Within PBEsol, ScGaAl2N4 (space group P-42m) is found to have a static dielectric constant of 10.4.
Within r2SCAN, LiF (space group R3m) is found to have a density of 2.70 g/cm³, an energy above competing phases of 26 meV/atom and a cohesive energy of 4.37 eV/atom. Experiment gives LiF (Fm-3m) a density of 2.64 g/cm³ (single crystal, 295.4 K) and a cohesive energy of 4.46 eV per atom (with the zero-point energy taken out).
rock-salt AgCl (space group Fm-3m) (P = 2 GPa) was studied in GFN1-xTB (tight binding), where its volume equals 21.1 Å³ per atom. Measurements on AgCl (Fm-3m) at ambient pressure find a volume of 21.33 Å³/atom (diffraction).
MgCuBi (space group F-43m) (on the lattice of MgCuSn) was studied in LDA, where its lowest optical phonon at the zone centre (negative if imaginary) equals 176.7 cm⁻¹.
Within r2SCAN, La₂AlMoO₆ (space group P2₁/c) is found to have a density of 6.79 g/cm³ and a cohesive energy of 6.56 eV/atom.
Rh₂IrO₆ (space group P4₂/mnm) was studied in r2SCAN (remark: the magnetic order is undecided), where its largest atomic moment equals 0.18 μB, its magnetisation equals 0.06 T, its size of the spin polarisation at Fermi level equals 37 % and its lead of parallel spins over the best other order equals 3 meV per magnetic atom.
Within PBEsol, rocksaline MgMoN₂ (remark: without LO-TO splitting) is found to have a highest zone-center phonon frequency of 781 cm⁻¹.
Within optB86b-vdW, ZnIn₂Se₄ (space group Amm2) is found to have a net magnetic moment of 0.00 μB per atom.
Within BLYP, Se₂MoO₉ (space group P-3m1) is found to have a lowest optical phonon at the zone centre (negative if imaginary) of -406.4 cm⁻¹.
Na4LiBr5 (space group I4/mmm) was studied in PET-MAD-S 1.6 (machine-learned potential), where its bulk modulus equals 23 GPa.
Within r2SCAN+rVV10, Ni2In-type BaH₂ is found to have a largest Brillouin figure n⁷p²/ρv of 571.9 10⁻⁹ m² s/kg, a change of the mean refractive index with pressure of 20.50 10⁻³ per GPa, a largest stress-optic coefficient of 6.89 per TPa and a largest acousto-optic figure of merit for longitudinal sound of 24.1 10⁻¹⁵ s³/kg.
Within PBE+D3(BJ), antifluorite Rb2S (space group Fm-3m) (+0.8% biaxial strain in the (001) plane) is found to have a volume of 38.6 Å³ per atom. As measured, unstrained Rb2S (Fm-3m) has a volume of 37.31 Å³/atom (diffraction).